Formula  Symmetry  measured  Method  Atomic volume [Å3/atom]
orthorhombic AgF₇Ir  Pnma, #62  volume 15.35 Å³/atom (diffraction)  r2SCAN  16.1
MgCd3Ta2Pd18  I4mm  -  PET-OMAD-S (machine-learned potential)  15.2
monoclinic In₂Li₂S₃Se  C2, #5  -  PBEsol  23.2
rhombohedral BiCa₂NbO₆  R3, #146  -  r2SCAN  14.5
tetragonal CuO₆PtTa  P4₂nm, #102  -  r2SCAN  10.8
trigonal In₂Sb₇  P3̄1m, #162  -  vdW-DF2  38.5
orthorhombic Ag₃AsS₄  Pmn2₁, #31  volume 22.33 Å³/atom (diffraction)  HSE06  23.0
La6NiGa2  P-62m  -  r2SCAN  28.7